1. Ca2MgP2 in Cmc21, at 600 K: r²SCAN median mean free path of heat-carrying phonons 14 nm, median group velocity of heat-carrying phonons 3.4 km/s, median relaxation time of heat-carrying phonons 3.5 ps
2. Pd2 Rh1 Sn1 in P4/mmm: RPA@PBEsol (remark: doubtful: it includes the strain energy of another functional's geometry) formation energy -0.42 eV atom⁻¹
3. Cs2 F6 Li2 Ni1 in C2/m: r2SCAN+U principal EFG component Vzz at the Cs site -7.33 ×10²¹ V/m², quadrupole asymmetry parameter for cesium 0.27, absolute value of eQV_zz/h at the cesium nucleus 0.608 MHz, highest nuclear quadrupole resonance frequency of cesium 0.129 MHz, principal EFG component Vzz at the Li site 0.104 ×10²¹ V/m², quadrupole asymmetry parameter for lithium 0.62
4. Ag1 F1 Se1 Sr1 in P4/nmm: r²SCAN rms vibrational amplitude of fluorine in the c direction at 298 K 0.109 Å, r.m.s. amplitude of thermal vibration of F transverse to the c-axis at T = 298 K 0.102 Å
5. Co1 La2 in C2/m: r2SCAN+rVV10 number of 5d electrons per lanthanum atom in filled states 2.3, band center ε_5d − EF of occupied La states -1.63 eV, number of 4f electrons per lanthanum atom in filled states 0.2, band center ε_4f − EF of occupied La states -1.43 eV, number of 3d electrons per cobalt atom in filled states 7.9, band center ε_3d − EF of occupied Co states -1.77 eV
6. alpha-Zn2V2O7: HSE06 calculated band-gap energy 3.95 eV
7. Zr2Cr3Mn in C2/m: r2SCAN with spin–orbit coupling m_orb(Zr) for M ∥ b 0.005 Bohr magnetons
8. Ag2 Ba1 Sb2 Sr1 in P-4m2: SevenNet-l3i5 (machine-learned potential) cell volume per atom 34.2 Å³ per atom
9. In1 O6 Rh1 V1 in P4_2nm: r²SCAN maximum atomic magnetic moment μ_max 0.48 Bohr magnetons, magnetisation μ0M 0.12 T, abs(P(EF)) 100 %, energy change from FM to the most stable non-FM ordering 11 meV per magnetic atom
10. antifluorite K2Se in Fm-3m: BLYP cell volume per atom 40.4 Å³ per atom [experimental value: volume = 37.69 Å³/atom (diffraction)]
11. C10H22N4O8 in P1: r2SCAN+rVV10 shifted to the HSE06 gap E_onset (direct absorption, α = 1/μm) 4.19 eV, calculated absorption onset energy minus bandgap 0.05 eV, E_onset (direct absorption, α = 10/μm) 4.93 eV, direct contribution to the absorption coefficient at 589 nm 0.00 per μm, η_max of an ideal 0.5 μm thick solar cell (direct transitions only) 0.0 %
12. Al1 Ti3 in I4/mmm: r²SCAN plasma energy 2.30 eV, RMS Fermi velocity 2.15 ×10⁵ m/s, ρλ 23.0 ×10⁻¹⁶ Ω m², lowest plasma frequency ωp 1.53 eV, maximum Drude plasma frequency 2.60 eV, ρλ product along the best axis 19.2 ×10⁻¹⁶ Ω m²